Computed values

As measured, MoS2 (P63/mmc) has an electronic permittivity of 6.25 (2H, single crystal, along c, 298 K, infrared reflectance), a refractive index of 4.7 (hexagonal, at 589 nm, single value for anisotropic crystal) and a size of the birefringence of 1.34 (layered, uniaxial, at 1550 nm, optically negative, spectroscopic ellipsometry). At the r2SCAN and r2SCAN+rVV10 level, 2H-MoS2 [P63/mmc] shows an ε∞ of 11.7, an ionic dielectric constant of 0.08, a refractive index of 3.42, a birefringence magnitude of 1.464, a sub-bandgap reflectance of 0.300 and an electronic dipole polarizability of 10.2 Å³ per formula unit.